Simulation summary

## CaCuZnSi2 [I-4m2]
DFT-r2SCAN results
average volume per atom: 16.8 Å^3/atom

## LiScPdSn [F-43m]
r2SCAN+rVV10 results
average volume per atom: 16.9 Å^3/atom

## ordered Ga0.25Al0.75As [P-43m]
GFN1-xTB (tight binding) results
average volume per atom: 22.2 Å^3/atom

## MoSiC2 [R3m]
PET-MAD-S 1.6 (machine-learned potential) results
average volume per atom: 11.5 Å^3/atom

## CdMo6Se8 [R-3]
DFT-r2SCAN results
average volume per atom: 21.0 Å^3/atom

## vacancy-ordered double perovskite Rb2SnCl6 [Fm-3m]
DFT-r2SCAN results
average volume per atom: 29.1 Å^3/atom
observed: volume 28.94 Å³/atom (diffraction)

## NiAs-type NiTe [P6_3/mmc]
DFT-PBE results
average volume per atom: 19.0 Å^3/atom
observed: volume 18.15 Å³/atom (diffraction)

## Li7BaCd [Amm2]
DFT-r2SCAN results
average volume per atom: 25.3 Å^3/atom

## SrNiAl4 [Cmcm]
DFT-r2SCAN results
average volume per atom: 18.6 Å^3/atom

## Ba4SnS4F4 [I-42m]
DFT-r2SCAN results
average volume per atom: 25.2 Å^3/atom

## Pt, +1.5% [110] uniaxial strain
GFN1-xTB (tight binding) results
average volume per atom: 17.3 Å^3/atom
observed: unstrained Pt (Fm-3m): volume 15.09 Å³/atom (diffraction)

## Na3VS4 [I-43m]
r2SCAN+rVV10 results
average volume per atom: 21.2 Å^3/atom
observed: Na3VS4 (P-421c): volume 22.65 Å³/atom (293 K, diffraction)

## B2 LuAu [Pm-3m]
DFT-r2SCAN results
average volume per atom: 21.5 Å^3/atom
observed: volume 21.35 Å³/atom (diffraction)

## o-LiMnO2
r2SCAN+rVV10 results
average volume per atom: 9.0 Å^3/atom
observed: volume 9.24 Å³/atom (diffraction)

## KNa2BN2 [I4/mmm]
rev-vdW-DF2 results
average volume per atom: 15.2 Å^3/atom

## NaAgCl2 [P4/mmm], 1/1 superlattice
DFT-PBE results
average volume per atom: 22.7 Å^3/atom

## VMoN2 [P-3m1], +2.4% biaxial strain in the (0001) plane
DFT-PBEsol results
average volume per atom: 9.5 Å^3/atom

## wurtzite-derived Mg2SbN3 [Cmc2_1]
DFT-HSE06 results
average volume per atom: 13.4 Å^3/atom

## CaPbSiO5 [C2/c]
DFT-PBE results
average volume per atom: 13.5 Å^3/atom

## HgI2 [Pa-3]
r2SCAN+D4 results
average volume per atom: 44.5 Å^3/atom
observed: HgI2 (P42/nmc): volume 39.67 Å³/atom (200 K, diffraction)

## GaAlBAs3 [P3m1], +2% biaxial strain parallel to (11-20)
DFT (LDA) results
average volume per atom: 20.1 Å^3/atom

## NaMn2AsTe [P4mm]
DFT-HSE06 results
average volume per atom: 28.0 Å^3/atom

## ordered Al0.5Ga0.5Te0.5Se0.5 [P3m1]
PET-OMat-S+D3(BJ) (machine-learned potential) results
average volume per atom: 27.3 Å^3/atom

## CuFeInO4 [Cm]
r2SCAN+U results
average volume per atom: 11.7 Å^3/atom